Calculated properties

Compound  Symmetry  observed  Method  Remark  Result
GaZrTe  P4/nmm  -  r2SCAN  -  hull distance 85 meV/atom; energy of cohesion 4.37 eV/atom; N(EF) 0.42 per eV per atom; unrenormalised electronic heat capacity coefficient 2.97 mJ/(mol K²); ρ_calc 7.26 g cm⁻³; SOC-corrected formation energy -0.765 eV/atom
PdCoO2 delafossite  -  Sommerfeld coefficient 1.28 mJ/(mol K²)  PBEsol+DMFT  -  γ 1.436 mJ/(mol K²)
Dy2Pt9Ge3  C2/c  -  r2SCAN  4f levels left out  hull distance 12 meV/atom; N(EF) 0.33 per eV per atom; unrenormalised electronic heat capacity coefficient 11.1 mJ/(mol K²); ρ_calc 16.31 g cm⁻³; SOC-corrected formation energy -0.807 eV/atom
lithium actinium platinum silicide (LiAc2Pt4Si3)  P-4m2  -  r2SCAN  -  hull distance 0.0 meV/atom; energy of cohesion 5.62 eV/atom; N(EF) 0.50 per eV per atom; unrenormalised electronic heat capacity coefficient 11.8 mJ/(mol K²); ρ_calc 11.5 g cm⁻³; SOC-corrected formation energy -1.071 eV/atom